Computed values

Crystal & Symmetry & System & experimental value & Functional & Remark & Result \\
\hline
BiUSb & #129 & - & - & r²SCAN+rVV10 & - & field gradient Vzz (Bi) -60.7 ×10²¹ V/m²; field gradient's asymmetry (Bi) 0.10; quadrupole coupling size (Bi) 620 MHz; highest NQR line (Bi) 103 MHz; field gradient Vzz (Sb) 11.6 ×10²¹ V/m²; field gradient's asymmetry (Sb) 0.66 \\
Ti4MoIn3 & P4/mmm & - & - & DFT-r2SCAN & - & states at the Fermi level 0.56 per eV per atom \\
InIrRhY & #216 & - & - & DFT-r2SCAN & - & calculated band gap 0.00 eV \\
Ir(111) on Ni2Si(101) (Co2Si structure) & - & - & - & r²SCAN+rVV10 & - & spacing 1.82 Å \\
Na2CdHfO4 & P2/m & - & - & DFT-r2SCAN & - & calculated least direct gap 3.35 eV; calculated band gap with spin-orbit coupling 2.93 eV \\
InMnF$_3$ & #2 & - & - & r²SCAN+U+rVV10 & - & largest spin moment within a sphere 4.22 μB \\
M-type TaYO$_4$ & - & Sn at the Y position (Sn$_{Y}$), 1 out of 4 & - & DFT-PBEsol & doubtful & net spin moment of the cell 0.085 μB; largest spin moment on one atom 0.020 μB \\
C$_{18}$H$_{13}$NO & #15 & - & - & r²SCAN+rVV10 & - & energy above hull 206 meV/atom; cohesive energy 5.37 eV/atom; density 1.41 g/cm³ \\
Sc$_6$N$_5$ & #12 & - & - & DFT-r2SCAN & - & resistivity times mean free path along worst axis 29.3 ×10⁻¹⁶ Ω m² \\
UOBr2 & Cm & - & - & r²SCAN+rVV10 & - & electrons per atom (filled shells, U 6d) 1.6; band centre from the valence band top (filled shells, U 6d) -4.44 eV; electrons per atom (filled shells, U 5f) 2.8; band centre from the valence band top (filled shells, U 5f) -1.05 eV; electrons per atom (filled shells, O 2p) 4.6; band centre from the valence band top (filled shells, O 2p) -4.34 eV \\
Ir$_3$Rh$_3$W$_2$ & #187 & - & - & DFT-r2SCAN & - & shear modulus 178 GPa; Young's modulus 457 GPa; Poisson ratio 0.28; density 18.3 g/cm³; hydrostatic bulk modulus 348 GPa; universal anisotropy index 0.08 \\
SrCu2O2 & I41/amd & O 1s core level & - & DFT-HSE06 & - & binding energy from the valence band top 528.09 eV \\
Rb$_2$Sb$_4$S$_7$ & #14 & - & - & r²SCAN+rVV10 & - & shear modulus 12.9 GPa; Young's modulus 32.3 GPa; Poisson ratio 0.25; density 4.00 g/cm³; hydrostatic bulk modulus 21.1 GPa; universal anisotropy index 0.72 \\
AlAu$_2$ & #36 & - & - & AM05 & - & density of states within about 0.4 eV of the Fermi level 0.192 states/eV per atom \\
Cr$_2$MnMo$_6$W$_3$ & #44 & - & - & DFT-HSE06 & - & calculated band gap 0.00 eV \\
GaScMgO$_4$ & #74 & Ga vacancy defect (Vac$_{Ga}$), defect formation energy minimized over growth conditions & - & r²SCAN with HSE06 band edges & - & formation energy with Fermi level at valence band top (charge +3) 2.88 eV; formation energy with Fermi level at valence band top (charge +1) 4.36 eV; formation energy with Fermi level at valence band top (charge -2) 9.27 eV; formation energy with Fermi level at valence band top (charge -3) 11.90 eV \\
Zn$_4$Au$_5$Ca$_2$ & #71 & - & - & DFT-r2SCAN & - & colour CIELAB (L*) 85; colour CIELAB (a*) 1; colour CIELAB (b*) 5; colour CIELAB (C*) 6 \\
Mg$_3$Se$_2$S(010) slab & #9 & Mg$_2$SeS-terminated, with Mg$_2$Se$_2$ beneath & - & r²SCAN+rVV10 & - & outer atoms move out from slab middle (Se) 0.17 Å; outer atoms move out from slab middle (Mg) -0.37 Å; outer atoms move out from slab middle (S) 0.05 Å \\
LaBiCu2O4 & P-3m1 & on the lattice of LaYCu2O4 & - & SevenNet-l3i5 (machine-learned potential) & - & shear modulus (Hill average) 13.98 GPa; Young's modulus (Hill average) 40.49 GPa; elastic constant C11 153.6 GPa; elastic constant C12 90.69 GPa; elastic constant C13 118.0 GPa; elastic constant C33 270.5 GPa \\
La$_2$RbCsO$_4$ & #187 & uniaxially strained by -1% along [1$\bar{1}$00] & - & DFT-PBEsol & doubtful & mean electron effective mass 0.62 m_e \\
CuBaSeF & #129 & Se vacancy defect (Vac$_{Se}$), defect formation energy minimized over growth conditions & - & r²SCAN with HSE06 band edges & - & formation energy with Fermi level at valence band top (charge +2) 1.25 eV; formation energy with Fermi level at valence band top (charge +1) 2.29 eV; formation energy with Fermi level at valence band top (charge 0) 2.38 eV; formation energy with Fermi level at valence band top (charge -1) 4.33 eV; formation energy with Fermi level at valence band top (charge -2) 6.47 eV \\
Sb$_3$AlN$_3$P & #156 & at the lattice parameters of In$_3$AlN$_3$P & - & HSE12 & - & calculated band gap 0.00 eV \\
Ba2ScTaS6 & P21/c & - & - & DFT-r2SCAN & - & elastic constant (C46) -1.3 GPa \\
Cs$_3$S$_2$H$_3$Se & #2 & - & - & derived from HSE06, and from the study of self-trapping (r²SCAN, with the carrier's self-interaction removed), with any spin-orbit correction & - & calculated band gap, with any spin-orbit shift, less the depth of the self-trapped hole's level 1.40 eV \\
Rb$_5$GeP$_3$ & #62 & - & - & r²SCAN+rVV10 shifted to the HSE06 gap & - & calculated onset above band gap 0.26 eV; onset of direct absorption at 10 per μm 2.27 eV; direct absorption at 589 nm 9.3 per μm; efficiency of an ideal solar cell 0.5 μm thick by direct absorption 22.9 % \\
ZnSrO$_2$ & #62 & - & volume = 13.90 Å³/atom (diffraction) & DFT-r2SCAN & - & volume 13.8 Å³/atom \\
TlRb$_2$SbF$_6$ & #146 & - & - & DFT-r2SCAN & - & volume 20.6 Å³/atom \\
ZnCu$_2$SiS$_4$ & #31 & electrons as charge carriers & - & r²SCAN + spin-orbit coupling & - & Seebeck coefficient at 300 K (doping 1e+18 per cm³) -326 μV/K; Seebeck coefficient at 300 K (doping 1e+19 per cm³) -148 μV/K; Seebeck coefficient at 300 K (doping 1e+20 per cm³) -62 μV/K; Seebeck coefficient at 300 K (doping 1e+21 per cm³) -49 μV/K \\
Zr$_2$HfCN$_2$ & #71 & - & - & DFT-r2SCAN & - & density of states within about 0.2 eV of the Fermi level 0.256 states/eV per atom; Drude plasma energy (mean over directions) 6.935 eV; resistivity times mean free path, ρλ (mean over directions) 9.763 10⁻¹⁶ Ω m² \\
tetragonal V$_8$N(100)/cubic Cu(110) interface & - & - & - & r²SCAN+rVV10 & - & work of separation 4.17 J/m²; shortest distance across 2.42 Å; contact potential 0.151 eV \\
CaZrMn4Si4 & P4/mmm & - & - & DFT-r2SCAN & - & volume 15.3 Å³/atom \\
FeZr3F15 & R-3c & at 600 K & - & r²SCAN+U & - & lattice thermal conductivity 2.1 W/(m K); isotopically pure lattice thermal conductivity 2.1 W/(m K); lattice thermal conductivity in 100 nm grains 2.0 W/(m K); lattice thermal diffusivity 0.65 mm²/s; isochoric heat capacity 3.28 MJ/(m³ K); heat capacity weighted anharmonic linewidth percent of frequency 7.0 \\